## AlGe2LiP4 in I-4
hybrid DFT (HSE06) results
mean atomic volume: 20.1 Å³/atom

## Mn2SiO4 in Pnma
r2SCAN+U results
mean atomic volume: 11.6 Å³/atom
experiment: volume 11.61 Å³/atom (diffraction)

## fluorite-type germanium dioxide
DFT (r2SCAN) results
mean atomic volume: 8.9 Å³/atom
experiment: GeO2 (P42/mnm): volume 9.23 Å³/atom (diffraction)

## NbTa8 in I4/mmm
PET-OMat-S (machine-learned potential) results
mean atomic volume: 18.3 Å³/atom

## AuF6Pd2 in C2/m
r2SCAN+rVV10 results
mean atomic volume: 15.3 Å³/atom

## Ca6PdZn2 in Immm
DFT (r2SCAN) results
mean atomic volume: 29.9 Å³/atom

## F6GaHg3 in R-3m
r2SCAN+rVV10 results
mean atomic volume: 17.4 Å³/atom

## Cu2HgPbS4 in I-42m, at 2 GPa
SevenNet-0 (machine-learned potential) results
mean atomic volume: 22.2 Å³/atom

## Al3Mo13 in Amm2
DFT (r2SCAN) results
mean atomic volume: 15.5 Å³/atom

## AsGeNb in P4/nmm
DFT-PBEsol results
mean atomic volume: 16.6 Å³/atom

## C2InV4Zn in P-6m2
DFT (r2SCAN) results
mean atomic volume: 12.5 Å³/atom

## Ag2Cd2In2Se5Te in P1
hybrid DFT (HSE06) results
mean atomic volume: 29.5 Å³/atom

## AlBP2 in P3m1
hybrid DFT (HSE06) results
mean atomic volume: 15.8 Å³/atom

## InLaS3 in Pnma
DFT (r2SCAN) results
mean atomic volume: 22.2 Å³/atom

## GaPtYb in Pnma
DFT (r2SCAN) results
mean atomic volume: 19.2 Å³/atom

## AsSbSnZn in Cc
AM05 results
mean atomic volume: 28.8 Å³/atom

## ordered In0.75Ga0.25Sb in P4/mmm
MS-B86bl results
mean atomic volume: 27.0 Å³/atom

## K3NaO6Pt2 in C2/m
DFT (r2SCAN) results
mean atomic volume: 13.2 Å³/atom

## Cu2O4Zn in I41/a, ε_biax = -1.2% in the (001) plane
DFT-PBEsol results
mean atomic volume: 9.5 Å³/atom

## GeNiPdSi in Pmc21
DFT-PBEsol results
mean atomic volume: 13.8 Å³/atom

## C10H6N6O3 in P-1
r2SCAN+rVV10 results
mean atomic volume: 10.4 Å³/atom

## CdHgSSe in Pmm2
DFT (r2SCAN) results
mean atomic volume: 27.5 Å³/atom

## LaNiPdAl in P63mc
DFT (r2SCAN) results
mean atomic volume: 19.7 Å³/atom

## AgCNS in P21/m
DFT (LDA) results
remark: doubtful: it relaxed to a cell whose proportions differ from the given one's by over 8%
mean atomic volume: 17.2 Å³/atom
experiment: AgCNS (C2/c): volume 17.71 Å³/atom (diffraction)

## Ir2NiRu in P4/mmm
DFT (r2SCAN) results
mean atomic volume: 13.2 Å³/atom

## AgBa2O6Tl2 in C2/m
DFT (r2SCAN) results
mean atomic volume: 17.4 Å³/atom

## BeTe3Zn2 in Cc
HISS results
mean atomic volume: 26.2 Å³/atom

## Cd3Hg4Se2Te5 in R3m
SOGGA results
mean atomic volume: 32.3 Å³/atom

## GaB4P4Sb in I-4
DFT-PBEsol results
mean atomic volume: 14.1 Å³/atom

## AgAlAu2 in P4/mmm
DFT-PBEsol results
mean atomic volume: 16.3 Å³/atom

## ordered Sr0.5Ca0.5O2 in R-3
DFT (r2SCAN) results
mean atomic volume: 14.5 Å³/atom

## As2MgSb2Si2Zn in C2
DFT-PBEsol results
mean atomic volume: 25.2 Å³/atom